Simulation summary

HSE06 predicts that InPaO4 (No. 141) has a computed minimum direct band gap of 3.91 eV. MACE-MPA-0 (machine-learned potential) gives SnGeSi10 (No. 6) a bulk modulus B0 of 81 GPa. PBE gives Ho2Ir7 (R-3m) a volume of 17.6 Å³ per atom. r2SCAN predicts that KCaO3(O2)2 (No. 5) has a maximum local moment m_max of 0.31 μ_B and a magnetization of 0.00 T. r2SCAN predicts that ZnO (F-43m) (-1.2% uniaxial strain along [110]) has a volume of 11.7 Å³ per atom. As measured, unstrained ZnO (P63mc) has a volume of 11.90 Å³/atom (293 K, diffraction). r2SCAN predicts that AlTaO4 (No. 109) has an electron Fröhlich coupling constant α of 3.19, a Fröhlich polaron binding energy for electrons of 276.2 meV, a hole Fröhlich coupling constant α of 3.45, a large hole polaron binding energy of 301.3 meV, a clamped-ion dielectric constant ε∞ for polaron modeling of 4.31 and a total (electronic + ionic) dielectric constant used for polaron modeling of 29.5. DD-r2SCANH with spin-orbit coupling predicts that MoO3 (No. 157) has a computed E_gap of 4.18 eV. In the lab, MoO3 (Pnma) shows a band gap of 2.9 eV (crystalline). r2SCAN+rVV10 gives Lu(IO3)(OH)2 (No. 1) a total magnetic moment per atom of 0.00 Bohr magnetons per atom. r2SCAN+rVV10 predicts that ZrBr4 (P2/c) (remark: without LO-TO splitting) has a top zone-centre optical mode of 287 cm⁻¹. PET-OMAD-S (machine-learned potential) gives PbSb2O6 (P-31m) (remark: without LO-TO splitting) a top zone-centre optical mode of 619 cm⁻¹. PBE predicts that Ni2GaAl2 (No. 164) has a volume of 14.0 Å³ per atom. r2SCAN predicts that Li3Ga7 (R-3m) has a total magnetic moment per atom of 0.00 Bohr magnetons per atom. r2SCAN gives GdYb4O5 (No. 139) a crystallographic density Dx of 11.23 g/cc, a signed distance to the hull of all other phases (positive above) of 27 meV atom⁻¹, an E_coh of 5.77 eV/atom and a Fermi-level density of states of 0.28 per eV per atom. r2SCAN+D3 predicts that (C2HN3Cl2)(Cl2) (No. 2) has a crystallographic density Dx of 2.00 g/cc. HSE06@PBE gives zinc-blende GaP (F-43m) a computed E_gap of 2.26 eV. Measurements on it find a band gap of 2.27 eV (zincblende, 300 K, indirect). rev-vdW-DF2 predicts that a freestanding sheet of SnO (No. 31) (layer count 1) has a cleavage energy of 0.30 J/m². PET-OMat-S+D3(BJ) (machine-learned potential) gives a sheet of GaTe (+0.8% biaxial strain in its plane) a lowest ω_opt(Γ) (< 0 if imaginary) of 40.91 cm⁻¹. r2SCAN gives LiCePd2P2 (No. 164) a crystallographic density Dx of 7.12 g/cc, a signed distance to the hull of all other phases (positive above) of 13 meV atom⁻¹, an E_coh of 4.46 eV/atom and a Fermi-level density of states of 0.71 per eV per atom. derived from a calculation of effective masses (r2SCAN on HSE06's structure, without spin-orbit coupling) predicts that Cu4TiTe4 (No. 215) has an n-type Fermi surface complexity factor Nv*K* of 10.4. PBEsol predicts that TiSiC2 (No. 160) has a directionally averaged hole effective mass (harmonic mean) of 1.374 m_e, a polycrystalline shear modulus in the Voigt-Reuss-Hill approximation of 63.96 GPa, a Hill Young's modulus EH of 172.5 GPa, an elastic stiffness constant C11 of 349.4 GPa and an elastic stiffness constant C12 of 113.5 GPa. WC+SOC gives nickeline (NiAs) (No. 194) (remark: doubtful) a mean carrier speed at the Fermi energy of 5.341 10⁵ m/s. r2SCAN+U predicts that Ag2CuMnO4 (P2/m) has a crystallographic density Dx of 6.90 g/cc and a signed distance to the hull of all other phases (positive above) of 5 meV atom⁻¹. r2SCAN predicts that SrEuSe2 (No. 164) has a volume of 30.4 Å³ per atom. r2SCAN predicts that RbCu3Te2 (No. 12) has a crystallographic density Dx of 6.02 g/cc, a signed distance to the hull of all other phases (positive above) of 24 meV atom⁻¹ and an E_coh of 3.23 eV/atom.